| Crystal | Symmetry | Theory | Remark | Result | observed |
|---|---|---|---|---|---|
| AlCo$_{2}$Ta | No. 123 | r2SCAN | - | average volume per atom 12.6 Å³/atom | - |
| WTaN$_{2}$ | No. 44 | PBEsol | - | average volume per atom 10.3 Å³/atom | - |
| Co$_{6}$Li$_{11}$O$_{18}$ | No. 43 | r2SCAN+U | the magnetic order is undecided | net magnetic moment μ 0.09 μB per atom | - |
| L10-ordered GaMn | - | r2SCAN | - | net magnetic moment μ 0.00 μB per atom | - |
| FeKRbCl$_{5}$ | No. 47 | r2SCAN+U | - | max. atomic moment 4.02 Bohr magnetons; magnetization 0.00 T; E(lowest non-FM order) − E(FM) -112 meV per magnetic atom | - |
| Al$_{9}$KO$_{14}$ | No. 14 | r2SCAN | - | average volume per atom 10.8 Å³/atom | volume 10.78 Å³/atom (298 K, diffraction) |
| Bi$_{2}$O$_{2}$S | No. 139 | r2SCAN+rVV10 | - | frequency of the lowest Γ-point optical mode 35 cm^-1; highest Γ-point phonon frequency including LO–TO splitting 538 cm^-1; mean polar phonon frequency 36 cm^-1 | - |
| AlLi$_{5}$S$_{4}$ | No. 11 | a calculation of effective masses (r2SCAN on HSE06's structure, without spin-orbit coupling) | - | energy separation between the VBM and the opposite-spin valence band edge 0.00 eV | - |